Calculated properties

Compound  Space group  System  Theory  Remark  Result  expt.
K$_3$Sb$_2$  #15  -  r2SCAN+rVV10  -  mean net atomic charge of K from Bader analysis 0.74 e; mean net atomic charge of Sb from Bader analysis -1.11 e  -
Mg2Ag3  C2/m  -  DFT-r2SCAN  -  magnesium electric field gradient (V$_{zz}$) 0.33 ×10²¹ V/m²; electric field gradient asymmetry η at the magnesium nucleus 0.41; size of the Mg NMR quadrupolar coupling C$_Q$ 1.59 MHz; highest Mg NQR frequency 0.461 MHz  -
Co$_3$PtNi$_4$  #8  -  DFT-PBEsol  -  total magnetic moment per atom 1.00 μ_B/atom  -
Ag2ZnGeS2Te2  Fmm2, No. 42  at the lattice parameters of Ag2ZnSnS2Te2  PET-OMAD-S (machine-learned potential)  -  lowest zone-center optical phonon frequency (negative if imaginary) 42.81 cm⁻¹  -
ordered ZnSe$_{0.8}$S$_{0.2}$  #160  fluorine substituting for selenium ($\mathrm{F_{Se}}$), Wyckoff site 3a, x = 0, y = 0, z = 0.15  r2SCAN with HSE06 band edges  -  (-1/+1) defect level above the top of the valence band 1.90 eV; (-1/+1) defect level below the bottom of the conduction band 0.56 eV  -
C3H6N4O3  C2/c  -  DFT-HSE06  -  calculated min. direct gap 5.88 eV; calculated electronic band gap E$_g$ with SOC included 5.88 eV  -
Cr$_2$VNb$_2$N$_5$  #2  atomic ordering with C2/m symmetry  DFT-PBEsol  -  density of electronic states g(E) within roughly 0.4 eV on either side of the Fermi level 0.575 states/eV per atom; spin polarization around the Fermi energy 21.02 %; highest spin magnetic moment among all atomic sites 1.999 Bohr magnetons  -
Ba$_3$As$_2$P  #189  -  r2SCAN+rVV10 and r2SCAN  -  longitudinal e$_{max}$ 0.05 C m⁻²; largest longitudinal piezoelectric charge coefficient 1.5 pC/N; highest shear-mode piezoelectric charge coefficient 3.1 pC/N; magnitude of d$_h$ 0.0 pC/N; effective g$_{33}$ along the optimum direction 16.2 mV m/N; largest squared thickness coupling factor 0.0 %  -
ZrNb$_3$Al$_2$C$_2$  #156  -  PET-OMAD-S (machine-learned potential)  -  formation energy from the elements -0.61 eV/atom  -
BaZrO$_3$  #167  zirconium self-interstitial ($\mathrm{Zr_{i}}$)  r2SCAN with HSE06 band edges  -  emission bandwidth at 300 K for hole capture by a center of charge +3 0.55 eV  -
zircon LuVO$_4$  -  yttrium substituting for lutetium ($\mathrm{Y_{Lu}}$), substituted fraction x = 1/6  PBEsol+DMFT  -  max. long-lived d moment (PM state) 0.059 Bohr magnetons; max. d-shell μ$_{inst}$ 1.476 Bohr magnetons  -
MgSeO$_4$  #62  lithium substituting for magnesium ($\mathrm{Li_{Mg}}$)  r2SCAN with HSE06 band edges  -  (-1/0) defect level above the top of the valence band 1.76 eV; (-1/0) defect level below the bottom of the conduction band 3.86 eV  -
Rb5AuO2Te  P4/mmm  -  r2SCAN+rVV10  -  in-plane (ab) hole effective mass 2.2 m₀; effective mass of holes in the c direction 8.9 m₀  -
BaSrSn  #62  T/K = 300  DFT-r2SCAN  -  wavenumber below which modes carry 50% of the heat in a polycrystal with 100 nm grains 37 cm⁻¹; wavenumber below which modes carry 90% of the heat in a polycrystal with 100 nm grains 83 cm⁻¹  -
Ba$_3$Sr$_2$Pd(100) surface  #71  8.7 Å thick film  DFT (LDA)  -  work function Φ 2.62 eV  -
CaP$_3$  #12  at the lattice parameters of BaP$_3$  DFT-r2SCAN  without LO-TO splitting  highest Γ-point phonon frequency 416 cm⁻¹  -
NpI$_2$Br  #12  -  r2SCAN+rVV10  -  volume per atom 42.0 Å^3/atom  -
Ba$_2$ZnPN  #11  -  r2SCAN+rVV10  -  elastic constant C$_{46}$ 0.2 GPa  -
ordered InTe$_{0.5}$S$_{2.5}$  #1  -  GW (G0W0 from r2SCAN)  -  calculated min. direct gap 3.00 eV; QP renormalization factor Z$_{VBM}$ 0.74; Z(CBM) 0.78; calculated electronic band gap E$_g$ with SOC included 2.81 eV; calculated direct band gap with SOC 2.95 eV  -
Ba$_3$Sr$_2$Si$_2$N$_6$  #15  T/K = 600  DFT-r2SCAN  -  phonon frequency below which 50% of the heat is carried 49 cm⁻¹; phonon frequency below which 90% of the heat is carried 317 cm⁻¹  -
MgPdAl  Imma  -  r2SCAN+rVV10  -  formation energy from the elements -0.63 eV/atom  -
Rb$_3$P$_{11}$  #60  -  DFT-HSE06  -  calculated electronic band gap 2.61 eV  -
(ClO$_2$)RhF$_5$  #14  -  r2SCAN+rVV10  -  volume per atom 13.0 Å^3/atom  -
SrZnAsCl  #166  -  r2SCAN+rVV10  -  average QTAIM atomic volume of Sr 18.7 Å3; average QTAIM atomic volume of Zn 15.8 Å3; average QTAIM atomic volume of As 31.1 Å3; average QTAIM atomic volume of Cl 34.2 Å3  -
YCo2Al10  Cmcm  -  DFT-r2SCAN  -  L* value 83; redness (a*) 0.00; b* 2; CIELAB chroma C* 2  -
SbAsO$_4$  #109  -  BLYP+U  -  effective mass of electrons 0.70 m₀  -
ordered Cd$_{0.2}$Hg$_{0.6}$Zn$_{0.2}$Se  #44  -  DFT-PBEsol  -  formation energy from the elements -0.36 eV/atom  -
Pca21 CoAsS(010) on P-31m PbSb2O6(10-12)  -  -  r2SCAN+rVV10  -  separation work 0.72 J m-2; minimum atom–atom distance between film and substrate 2.08 angstrom; interface dipole Δ -0.32 eV  -
Mg2SeTe  R-3m  -0.5% uniaxial strain along [1-100]  PET-OMat-S (machine-learned potential)  -  volume per atom 23.7 Å^3/atom  -
La2MgPtO6  R-3  -  DFT-r2SCAN  -  energy above the convex hull 8 meV atom⁻¹; cohesive energy E$_c$ 5.97 eV/atom; density ρ 7.95 g cm⁻³; formation energy with SOC -2.754 eV/atom  -
HoAu$_3$  #59  -  DFT (LDA)  -  a-axis length 4.913 angstrom; b lattice parameter 5.920 angstrom; c-axis lattice parameter 5.035 angstrom  a = 4.966, b = 6.06, c = 5.086 Å (diffraction, on the paper's own axes)
AgAlO2  P63/mmc  -  r2SCAN0  -  calculated E$_g$ (direct) 5.273 eV  -